Computed values

r²SCAN run on YPd2Ga (Pnma) finished: bulk modulus = 119 GPa
r²SCAN run on C15 NaPt2 (Fd-3m) finished: bulk modulus = 140 GPa
HSEsol run on cubic Hf3N4 (I-43d) finished: bulk modulus = 257 GPa; vs observed: bulk modulus = 227 GPa (powder, compression measurements)
r2SCAN+U run on CuCd3(O2)4 (P-1) finished: bulk modulus = 128 GPa
GGA-PBEsol run on YAlC (Cmcm, No. 63) finished: bulk modulus = 107 GPa
r2SCAN+rVV10 run on Cs4Ta2S11 (Pca2_1, No. 29) finished: bulk modulus = 19 GPa
r²SCAN run on Ca3Pd2Bi3 (Cmcm, No. 63) finished: bulk modulus = 55 GPa
r²SCAN run on BiZn8Co15S32 (R-3m, No. 166) finished: bulk modulus = 109 GPa